r2SCAN+D4 gives α-lithium orthoborate a volume of 8.5 Å³ per atom. In the lab, Li3BO3 (P21/c) shows a volume of 8.74 Å³/atom (diffraction). r2SCAN predicts that PbFCl-type strontium fluorochloride has a volume of 19.8 Å³ per atom. Measurements on it find a volume of 19.74 Å³/atom (diffraction). r2SCAN+rVV10 predicts that WInOI4 [C2/m] has a volume of 30.4 Å³ per atom. SevenNet-0 (machine-learned potential) predicts that Co13Rh3 [Cmm2, #35] has a volume of 11.4 Å³ per atom. r2SCAN predicts that AlCuSrSi2S7 [P3_1, #144] has a volume of 21.9 Å³ per atom. r2SCAN+rVV10 predicts that Cs2SrMgSb2 [Ibam] has a volume of 41.3 Å³ per atom. r2SCAN+rVV10 predicts that EuV2O2F8 [P-1] has a volume of 12.6 Å³ per atom. r2SCAN gives HfMnCo2B2 [P6/mmm] a volume of 10.4 Å³ per atom. r2SCAN gives Au2RuO2F4 [C2/m, #12] (remark: doubtful: it relaxed to a cell whose proportions differ from the given one's by over 8%) a volume of 16.8 Å³ per atom. r2SCAN gives Ge3MoN3 [P-3m1, #164] a volume of 13.4 Å³ per atom. PBEsol gives BaGa2Te4 [Cccm] a volume of 33.9 Å³ per atom. r2SCAN gives Ti5MgB4N4 [R-3m, #166] a volume of 9.2 Å³ per atom.